{"compound": "hexaindium heptasulfide", "space_group": "P21/m", "system": "-2.25% (010) biaxial strain, out-of-plane dimension fixed", "method": "HSE06", "calculated Eg^dir [eV]": 0.559, "lab value": "unstrained In6S7 (P21/m): band gap 0.64 eV (single crystal, electrical conductivity and Hall coefficient against temperature)"}
{"compound": "AsHSe4Tl2", "space_group": "P1", "method": "r2SCAN+rVV10", "H 1s electron count per atom (filled states)": 0.6, "mean energy of the filled hydrogen 1s states measured from the valence band edge [eV]": -5.56, "Se 4p electron count per atom (filled states)": 4.3, "mean energy of the filled selenium 4p states measured from the valence band edge [eV]": -2.48}
{"compound": "KSc2F7", "space_group": "Cmmm", "system": "K vacancy", "method": "r2SCAN with HSE06 band edges", "remark": "further charges may be stable", "photoluminescence linewidth at 300 K for recombination of a conduction-band electron with the defect in charge state 0 [eV]": 1.03}
{"compound": "As2BaNi2", "space_group": "C2/c", "method": "r2SCAN", "real relative permittivity (n² − k²) at 633 nm": -2.7, "ε2 at 633 nm": 9.8}
{"compound": "KPbBiBr6", "space_group": "P-31c", "method": "r2SCAN+rVV10", "dNN(Bi–Br) [angstrom]": 2.87, "dNN(Pb–Br) [angstrom]": 3.02, "dNN(K–Br) [angstrom]": 3.24}
{"compound": "(V0.75Ru0.25)2O5", "space_group": "Pmmn", "system": "random solid solution", "method": "HSE06", "calculated band gap Eg [eV]": 1.58}
{"compound": "LaSc3Zn2", "space_group": "P4/mmm", "method": "r2SCAN", "elastic constant C11 [GPa]": 101, "elastic constant C12 [GPa]": 33.2, "elastic constant C13 [GPa]": 40.3, "elastic constant C33 [GPa]": 83.3, "elastic constant C44 [GPa]": 51.1, "elastic constant C66 [GPa]": 49.5}
{"compound": "As2NiZr2", "space_group": "P63/mmc", "method": "r2SCAN+SOC", "remark": "The undoped crystal's own electrons and holes change the coefficient by 10 μV/K or more up to 10²¹ per cm³ at 300 K, up to 10²¹ at 600 K and up to 10²¹ at 900 K, and the second set's often at heavier doping and lower temperature too. Those values, of which some even have their sign reversed, hang on the overlap, and on giving electrons and holes the same relaxation time. r2SCAN can close a real gap. HSE06 gives these bands no gap", "number density of carriers of each sign without doping at 300 K [per cm³]": 6.1e+20, "number density of carriers of each sign without doping at 600 K [per cm³]": 6.9e+20, "number density of carriers of each sign without doping at 900 K [per cm³]": 8.3e+20}
{"compound": "Ba5In4Sb6", "space_group": "Pmmn", "method": "r2SCAN+rVV10", "electron mass parallel to the c-axis [m_e]": 0.33, "electron effective mass along a [m_e]": 0.35, "effective electron mass in the b direction [m_e]": 1.0}
{"compound": "PbSnO3/SrSnO3 on SrSnO3(001)", "method": "a dielectric-dependent hybrid+SOC", "valence band lineup (PbSnO3 measured from SrSnO3) [eV]": 1.230, "calculated Eg(PbSnO3) [eV]": 3.012, "calculated Eg(SrSnO3) [eV]": 4.281}
{"compound": "O6Rh2W", "space_group": "P42/mnm", "system": "free carriers (electrons)", "method": "r2SCAN+SOC", "remark": "The undoped crystal's own electrons and holes change the coefficient by 10 μV/K or more up to 10¹⁹ per cm³ at 300 K, up to 10²⁰ at 600 K and up to 10²⁰ at 900 K, and the second set's often at heavier doping and lower temperature too. Those values hang on the gap, and on giving electrons and holes the same relaxation time. r2SCAN usually makes a gap too narrow. HSE06 gives these bands a gap of 1.21 eV", "Seebeck coefficient at 900 K and a carrier concentration of 1e+18 cm⁻³ [μV K⁻¹]": -70, "Seebeck coefficient at 900 K and a carrier concentration of 1e+19 cm⁻³ [μV K⁻¹]": -72, "Seebeck coefficient at 900 K and a carrier concentration of 1e+20 cm⁻³ [μV K⁻¹]": -88, "Seebeck coefficient at 900 K and a carrier concentration of 1e+21 cm⁻³ [μV K⁻¹]": -128}
{"compound": "CuO9Sb2Sr3", "space_group": "C2/m", "method": "r2SCAN", "remark": "elastically unstable", "theoretical density [g/cm³]": 6.18}